Simulation summary

zincochromite (Cr2ZnO4), calculated at 600 K by r²SCAN+U => lattice thermal conductivity 20 W/(m K), isotopically pure lattice thermal conductivity 20 W/(m K), lattice thermal conductivity in 100 nm grains 10 W/(m K), lattice thermal diffusivity 5.3 mm²/s, isochoric heat capacity 3.67 MJ/(m³ K), heat capacity weighted anharmonic linewidth percent of frequency 1.3
HoTe2O5Cl (P-1) by HSE06 (remark: 4f levels left out) => calculated least direct gap 4.00 eV, calculated band gap with spin-orbit coupling 3.95 eV, calculated least direct gap with spin-orbit coupling 3.95 eV
IrAsS (Pca21) by r2SCAN => highest polar longitudinal frequency 397 cm-1
RhMnLi3O6 (C2) by r²SCAN+U => site moments (Mn) 2.62 μB, site moments (Rh) -0.87 μB
CdPb4S3Se2 (R3m) by HSE06 => lattice constant a 4.203 Å, lattice constant c 51.49 Å, density 7.558 g/cm³, mean distance to the nearest neighbour 2.938 Å, shortest distance from Cd to its first shell of neighbours 2.809 Å, longest distance from Cd to its first shell of neighbours 2.880 Å
C10H14MnN4O8 (P-1) by r²SCAN+rVV10 shifted to the HSE06 gap => refractive index at long wavelengths 1.69, electronic permittivity 2.84, refractive index at 589 nm 1.72, birefringence at long wavelengths 0.333, birefringence at 589 nm 0.361, onset of direct absorption at 1 per μm 2.73 eV
GaHg2CuSe4 (I-4) by GAM => lowest optical phonon at the zone centre (negative if imaginary) 31.55 cm⁻¹
K4NpPu3O12 (C2/m) by r²SCAN+U => formation energy -2.8 eV per atom
Pd6Au3Sb (P21/m) by r2SCAN => plasma frequency 4.00 eV, rms Fermi velocity 5.24 ×10⁵ m/s, resistivity times mean free path 17.2 ×10⁻¹⁶ Ω m², lowest plasma frequency 3.53 eV, highest plasma frequency 4.38 eV, resistivity times mean free path along best axis 14.7 ×10⁻¹⁶ Ω m²
AgY2C (P21/m) by r2SCAN => mean Bader charge (Y) 1.70 e, mean Bader charge (Ag) -1.11 e, mean Bader charge (C) -2.30 e
K4Nb2O7 (C2/m) by r2SCAN => nearest neighbours (Nb–O) 1.82 Å, nearest neighbours (K–O) 2.58 Å
PbZn2YMg (I-4m2) by vdW-DF-C09 => density of states within about 0.2 eV of the Fermi level 0.257 states/eV per atom
rhombohedral TaAgO3 (R3c) by r2SCAN => largest clamped film e31f 5.34 C/m², largest harvesting figure 8.8 GPa
Pb2LiKBr6 (R3) by r²SCAN shifted to the HSE06 gap with spin–orbit coupling => refractive index at 589 nm (across c) 2.24, refractive index at 589 nm (along c) 2.22
Pb3LiSiSe4Br3 (P63), As-on-Se substitution (As_Se) by r²SCAN, against HSE06's band edges => defect's classical barrier to capture 1.80 eV
VTe3 (P21/m) by r²SCAN+rVV10 => states at the Fermi level 0.44 per eV per atom
ZrNiCu4 (F-43m) by HSE06 => calculated band gap 0.0 eV
2H-ScCuO2 (P63/mmc) by r²SCAN, quasi-harmonic to first order => mean linear thermal expansion at 300 K by r2SCAN 3.9 10⁻⁶/K, mean linear thermal expansion from 300 to 1000 K by r2SCAN 5.3 10⁻⁶/K, mean Grüneisen parameter at 300 K by r2SCAN 0.64, thermal pressure coefficient at 300 K by r2SCAN 1.62 MPa/K
NiSc2P (Amm2) by r2SCAN => interband ε2 (3 eV) 10, interband ε2 (5 eV) 9.3
C6H9O9P3 (P-1) by r²SCAN+rVV10 => electrons per atom (filled shells, C 2p) 3.0, band centre from the valence band top (filled shells, C 2p) -3.89 eV, electrons per atom (filled shells, H 1s) 0.5, band centre from the valence band top (filled shells, H 1s) -6.47 eV, electrons per atom (filled shells, P 3p) 1.3, band centre from the valence band top (filled shells, P 3p) -5.72 eV
Cs3Sc2NpTe6 (C2/m) by r²SCAN+rVV10 => mean Bader basin volume (Cs) 39.2 Å³, mean Bader basin volume (Sc) 12.3 Å³, mean Bader basin volume (Np) 23.9 Å³, mean Bader basin volume (Te) 46.9 Å³
ZrP2 (P4/nmm), (001)-oriented surface by r2SCAN => work function 5.7 eV
PaLi2Cl6 (P42/mnm) by r2SCAN => electron effective mass 16.00 electron masses
Cd2ZnS2Te (Imm2) by B1WC => calculated band gap 1.3 eV
C16H13N3O4S2 (P-1) by r²SCAN+rVV10 shifted to the HSE06 gap => refractive index at long wavelengths 1.82, electronic permittivity 3.31, refractive index at 589 nm 1.88, birefringence at long wavelengths 0.296, birefringence at 589 nm 0.351, Abbe number 17
V4As3 on β-Ga2O3(100) by r2SCAN => interface energy 1.68 J/m²
Au2PdRhBa8 (P2/m) by r2SCAN => resistivity times mean free path along worst axis 59.7 ×10⁻¹⁶ Ω m²
AgCa (Cmcm) by r2SCAN => formation energy -0.3 eV per atom; vs experiment: formation enthalpy -0.2902 eV/atom (alpha-TlI type, solution calorimetry)
FeSr2O4 (P21/c) by r²SCAN+U shifted to the HSE06 gap => calculated onset above band gap 0.03 eV, onset of direct absorption at 10 per μm 2.58 eV, direct absorption at 589 nm 0.00 per μm, efficiency of an ideal solar cell 0.5 μm thick by direct absorption 11.7 %
Sr3Ge2B6O16 (P-1), Ge-on-B antisite (Ge_B), site multiplicity 2, Wyckoff letter i, coordinates 0.27, 0.74, 0.3 by DD-RSH-CAM => transition level above valence band (+1/-1) 5.84 eV, transition level below conduction band (+1/-1) 3.11 eV
HgAg2SiS3Te (Cm), (010) plane strained biaxially by +2% by PET-OMAD-S (machine-learned potential) => volume 24 Å³ per atom
ReLi5O6 (C2/m), O self-interstitial (O_i) by r²SCAN with HSE06 band edges => emission width at 300 K (hole capture at charge 0) 0.73 eV